Calculated properties

Er2Mo2O7 (No. 88) by r2SCAN+U (remark: 4f moments left out) → maximum on-site magnetic moment 1.14 Bohr magnetons, μ_0M_s 0.35 T, lowest energy among non-FM spin configurations, referenced to FM 6 meV per magnetic atom
TaMnPt6 (No. 123) by r²SCAN → maximum on-site magnetic moment 4.25 Bohr magnetons, μ_0M_s 0.47 T, absolute DOS spin polarization at EF 7 %, lowest energy among non-FM spin configurations, referenced to FM 5 meV per magnetic atom
zincblende CoSe by r2SCAN+rVV10 → maximum on-site magnetic moment 2.21 Bohr magnetons, μ_0M_s 0.00 T, lowest energy among non-FM spin configurations, referenced to FM -204.5 meV per magnetic atom
MgMnHfO4 (No. 91) by r2SCAN+U → maximum on-site magnetic moment 4.09 Bohr magnetons, μ_0M_s 0.00 T, lowest energy among non-FM spin configurations, referenced to FM -9 meV per magnetic atom
Sr2MgNi16 (No. 160) by r²SCAN → maximum on-site magnetic moment 0.69 Bohr magnetons, μ_0M_s 0.41 T, absolute DOS spin polarization at EF 71 %, lowest energy among non-FM spin configurations, referenced to FM 38 meV per magnetic atom
Gd(OH)Se (P21/m) by r²SCAN → maximum on-site magnetic moment 6.89 Bohr magnetons, μ_0M_s 0.00 T, lowest energy among non-FM spin configurations, referenced to FM -3 meV per magnetic atom
W2Fe3Si (No. 194) by r²SCAN → maximum on-site magnetic moment 2.45 Bohr magnetons, μ_0M_s 1.13 T, absolute DOS spin polarization at EF 11 %, lowest energy among non-FM spin configurations, referenced to FM 16 meV per magnetic atom
Mg7NiO8 (No. 123) by r2SCAN+U → maximum on-site magnetic moment 1.66 Bohr magnetons, μ_0M_s 0.00 T, lowest energy among non-FM spin configurations, referenced to FM -94 meV per magnetic atom
W3FeB3 (No. 63) by r²SCAN → maximum on-site magnetic moment 1.58 Bohr magnetons, μ_0M_s 0.25 T, absolute DOS spin polarization at EF 18 %, lowest energy among non-FM spin configurations, referenced to FM 28 meV per magnetic atom
LiNbO3-type FeScO3 (No. 161) by HSE06 → maximum on-site magnetic moment 3.94 Bohr magnetons, μ_0M_s 0.00 T, lowest energy among non-FM spin configurations, referenced to FM -155 meV per magnetic atom; vs experimental value: ordered moment 3.71 μB (for Fe, roughly, at 5 K)
V3Se5 (C2/c) by r2SCAN+rVV10 → maximum on-site magnetic moment 1.73 Bohr magnetons, μ_0M_s 0.36 T, absolute DOS spin polarization at EF 97 %, lowest energy among non-FM spin configurations, referenced to FM 65 meV per magnetic atom
Fe3Rh4In (No. 123) by r²SCAN → maximum on-site magnetic moment 3.47 Bohr magnetons, μ_0M_s 1.38 T, absolute DOS spin polarization at EF 63 %, lowest energy among non-FM spin configurations, referenced to FM 45 meV per magnetic atom